Computed values

Within LDA, Fe2CoPt3 (P2/m) is found to have a magnetic moment of 1.40 μB/atom.
Within r2SCAN+rVV10, C2/c CaGa₄O₇(100) on Pm3̄m CsCl(100) is found to have an ideal work of separation of 0.831 J/m^2, a minimum atom–atom distance between film and substrate of 2.25 Å and an interface dipole barrier of 1.61 eV.
Within HSE06, B1 Be2 F2 K1 O3 (No. 155) is found to have a calculated direct band gap of 8.39 eV. As measured, it has an optical gap of 9.7 eV (7 K, lowest).
Within r2SCAN+rVV10, vacancy-ordered double perovskite Rb₂TiBr₆ is found to have a bulk/shear modulus ratio of 1.93, a longitudinal wave velocity of 2.69 km/s, a transverse speed of sound of 1.49 km/s, an average elastic wave velocity v_m of 1.66 km/s, a Debye temperature θ_D of 157 K and a lower limit of lattice thermal conductivity of 0.32 W/(m·K).
Within r2SCAN, Co6 Si5 Ti1 (No. 65) is found to have an E_form of -0.45 eV per atom.
Cd1 O8 Te2 U1 (No. 12) was studied in r2SCAN+rVV10, where its electron DOS mass m_de equals 35 mₑ, its electron effective density of states (Nc) at 300 K equals 5.2e+21 per cm³, its spacing of the two lowest CBs equals 0.16 eV, its effective mass of holes equals 1.7 mₑ, its in-plane hole effective mass m*_h,∥ equals 2.7 mₑ and its m_dh* equals 1.8 mₑ.
Within r2SCAN, Mo4 Nb3 Ta4 (No. 12) is found to have a Ta-5d N(E_F) per eV per Ta atom of 0.82, a Nb-4d N(E_F) per eV per Nb atom of 0.81 and a Mo-4d N(E_F) per eV per Mo atom of 0.52.
Within r2SCAN, Mo2 S2 Sb1 (No. 11) is found to have a density of states at the Fermi energy of 0.36 per eV per atom.
Al6 Co1 Si2 (No. 189) was studied in r2SCAN, where its colour parameter L* equals 84, its a* value equals 0.00, its b* equals -3 and its CIELAB chroma equals 3.
I1 K3 O5 (No. 129) was studied in r2SCAN, where its electron effective mass in the ab plane equals 0.67 mₑ and its conduction-band effective mass along c equals 1.0 mₑ.
Within r2SCAN+rVV10, Bi1 Ca1 Cs1 O3 (No. 11) is found to have a hull distance of 75 meV/atom, a cohesive energy E_c of 4.37 eV per atom, a density ρ of 5.42 g cm⁻³ and a formation energy with SOC of -1.964 eV per atom.
H6 Mn1 Na1 Pb1 (No. 216) was studied in r2SCAN, where its E_form equals 0.05 eV per atom.
Within r2SCAN, Au3 Er1 (No. 59) is found to have a D(E_F) with spin-orbit interaction of 0.33 per eV per atom.
Within r2SCAN, a random alloy of Ti3ScCo4Ge7 (I4/mmm) is found to have a V/N of 14.0 A^3/atom.
the (110) Cu4 Pd5 surface (No. 139) (5.7 Å film) was studied in PBEsol, where its vacuum work function equals 5.11 eV.
Within r2SCAN+rVV10, the (0001) Au3 Cu1 Te2 surface (No. 166) (a half layer of Cu termination above Te) is found to have a surface energy γ of 0.46 J/m^2.